{"formula": "ZrSr3F10", "sg": "Cmcm, No. 63", "xc": "DFT (r2SCAN)", "band gap pressure coefficient [meV/GPa]": 2.8, "calculated volumetric deformation potential of the energy gap [eV]": -0.21, "calculated dE_g^dir/d ln V [eV]": -0.21, "B [GPa]": 76.0}
{"formula": "Al3CuAs2Se2", "sg": "P-4m2, No. 115", "xc": "hybrid DFT (HSE06)", "calculated band gap [eV]": 2.07}
{"formula": "KAsTe2", "sg": "R3m, No. 160", "xc": "hybrid DFT (HSE06)", "calculated lowest direct band-gap energy E_dir [eV]": 1.690}
{"formula": "Sn2Ni9Mo", "sg": "P4/mmm, No. 123", "xc": "DFT (r2SCAN)", "DOS at the Fermi level (SOC included) [per eV per atom]": 0.80}
{"formula": "Mg2Co2P", "sg": "P4/mbm", "xc": "DFT (r2SCAN)", "Bader volume averaged over Mg sites [Å3]": 5.8, "Bader volume averaged over Co sites [Å3]": 18.5, "Bader volume averaged over P sites [Å3]": 21.0}
{"formula": "MoHfGe", "sg": "Pnma, No. 62", "xc": "DFT (r2SCAN)", "5d-projected local density of states at the Fermi level per eV per hafnium atom": 0.40, "4d-projected local density of states at the Fermi level per eV per molybdenum atom": 0.57, "4s-projected local density of states at the Fermi level per eV per germanium atom": 0.006, "4p-projected local density of states at the Fermi level per eV per germanium atom": 0.074}
{"formula": "Au2Pd3Ni", "sg": "Cmmm, No. 65", "xc": "DFT (r2SCAN)", "maximum spin moment within an atomic sphere [μB]": 1.10}
{"formula": "CdInPSe", "sg": "R3m", "xc": "r2SCAN + SOC", "remark": "The undoped crystal's own electrons and holes change the coefficient by 10 μV/K or more up to 10¹⁸ per cm³ at 900 K, and the second set's often at heavier doping and lower temperature too. Those values hang on the gap, and on giving electrons and holes the same relaxation time. r2SCAN usually makes a gap too narrow. HSE06 gives these bands a gap of 1.29 eV", "relaxation-time-normalized electrical conductivity of the undoped crystal parallel to the a axis at 600 K [×10¹⁸ per Ω m s]": 0.00042, "relaxation-time-normalized electrical conductivity of the undoped crystal parallel to the a axis at 900 K [×10¹⁸ per Ω m s]": 0.017, "conductivity-to-relaxation-time ratio (undoped, c direction, 600 K) [×10¹⁸ per Ω m s]": 0.00037, "conductivity-to-relaxation-time ratio (undoped, c direction, 900 K) [×10¹⁸ per Ω m s]": 0.015}
{"formula": "a-As22Te78", "xc": "r2SCAN+rVV10", "mass density [g cm⁻³]": 5.543, "average number of nearest neighbors per atom": 2.373, "bond length averaged over all bonds [angstrom]": 2.746, "energy of formation [eV atom⁻¹]": 0.125}
{"formula": "Cu2Na3SbO6", "sg": "C2/m, No. 12", "xc": "DFT (r2SCAN)", "remark": "not the ground state", "length of lattice vector a [angstrom]": 5.740, "b-axis lattice constant [angstrom]": 8.834, "c [angstrom]": 5.835, "lab value": "a = 5.676, b = 8.866, c = 5.838 Å (X-ray diffraction, on the paper's own axes)"}
{"formula": "Al5Pd6Zr", "sg": "Cmmm, No. 65", "xc": "DFT (r2SCAN)", "mean Bader charge on zirconium atoms [e]": 1.71, "mean Bader charge on palladium atoms [e]": -1.64, "mean Bader charge on aluminum atoms [e]": 1.63}
{"formula": "Ga4Fe3", "sg": "C2/m, No. 12", "xc": "DFT (r2SCAN)", "compression modulus [GPa]": 125}